Within DFT-r2SCAN, Sc2Os3Al (space group P63/mmc) is found to have an E_form of -0.49 eV per atom.
Within DFT-r2SCAN, cubic BaPdSi (space group P2_13) is found to have an E_form of -0.80 eV per atom.
Within DFT-r2SCAN, Ba3Al4Ge4 (space group Immm) is found to have an E_form of -0.32 eV per atom.
In the lab, CaCl2 (Pnnm) shows a formation enthalpy of -190 kcal/mol. Within r2SCAN+rVV10, CaCl2 (space group Fm-3m) is found to have an E_form of -2.77 eV per atom.
fergusonite LaNbO4 was studied in DFT-PBE (remark: doubtful: it includes the strain energy of another functional's geometry), where its E_form equals -3.13 eV per atom.
cubic HfAuTl (space group F-43m) was studied in DFT-r2SCAN, where its E_form equals -0.23 eV per atom.
NaBeF3 (space group P-1) was studied in r2SCAN+rVV10, where its E_form equals -3.36 eV per atom.
Within DFT-r2SCAN, orthorhombic Pt2B (space group Pnnm) is found to have an E_form of -0.28 eV per atom.
tetragonal Y2Ir2Sn (space group P4/mbm) was studied in DFT-r2SCAN, where its E_form equals -0.76 eV per atom.
orthorhombic Fr4CdP2 (space group Pnnm) was studied in r2SCAN+rVV10, where its E_form equals -0.35 eV per atom.
Measurements on LiOH (P4/nmm) find a formation enthalpy of -487.4 kJ/mol (powder, 298.15 K, solution calorimetry in water). tetragonal LiOH (space group I4_1/acd) was studied in DFT-r2SCAN, where its E_form equals -1.64 eV per atom.
Within DFT-PBEsol, trigonal Zr8Nb2Sb7 (space group P-31m) is found to have an E_form of -0.70 eV per atom.
Sr2CoGaO5 (space group Pnma) was studied in r2SCAN+U, where its E_form equals -2.39 eV per atom.
trigonal PdNiSn2 (space group P-3m1) was studied in DFT-PBEsol, where its E_form equals -0.42 eV per atom.
Within DFT-HSE06, tetragonal Li3NiMn2F12 (space group I4_1md) is found to have an E_form of -2.74 eV per atom.
monoclinic LaLuAl2O6 (space group Cm) (NSP calculation) was studied in DFT-r2SCAN, where its E_form equals -3.56 eV per atom.
trigonal YInP2 (space group P3m1) was studied in r2SCAN+rVV10, where its E_form equals -0.89 eV per atom.
monoclinic PbSn4SiO4(PO4)2 (space group Cc) was studied in r2SCAN+rVV10, where its E_form equals -2.07 eV per atom.
Within DFT-r2SCAN, Ta3Co2Si (space group Fd-3m) is found to have an E_form of -0.37 eV per atom.
Al3P2Sb (space group P3m1) was studied in DFT (LDA), where its E_form equals -0.38 eV per atom.
Within r2SCAN+U, monoclinic Pr2NiFeO6 (space group P2_1/c) is found to have an E_form of -2.59 eV per atom.
Within DFT-HSE06, BaGeTeO6 (space group P312) is found to have an E_form of -1.83 eV per atom.
monoclinic Mn5Ni2Zn2Al (space group C2/m) was studied in DFT-r2SCAN, where its E_form equals -0.21 eV per atom.
Within r2SCAN+rVV10, orthorhombic CuCoO2(OH)2 (space group Pmc2_1) is found to have an E_form of -1.05 eV per atom.